At the PBEsol level, the zirconium tungsten oxide ZrWO$_{4}$ (#7) shows a V/N of 11 A^3/atom. According to PBEsol, NiAuSn4 (P4/mmm) has a V/N of 22 A^3/atom. At the r2SCAN+rVV10 level, intermetallic La$_{5}$Sn$_{3}$ (#193) shows a V/N of 34 A^3/atom. At the PBEsol level, Ga3B2P3Sb2 (R3m) (+1% biaxial strain in the (0001) plane) shows a V/N of 20 A^3/atom. At the r2SCAN level, Sn3P4 (P-43m) (at 2 GPa) shows a V/N of 24 A^3/atom. According to r2SCAN, 8-manganese tetraphosphide has a V/N of 14 A^3/atom. Experiment gives MnP4 (P-1) a volume of 14.60 Å³/atom (diffraction). According to PET-OMat-S (machine-learned potential), BaMg3SnN4 (Cm) has a V/N of 15 A^3/atom. At the revPBE level, intermetallic HoAu$_{3}$ (#59) shows a V/N of 20 A^3/atom. Experimentally, it has a volume of 19.13 Å³/atom (diffraction).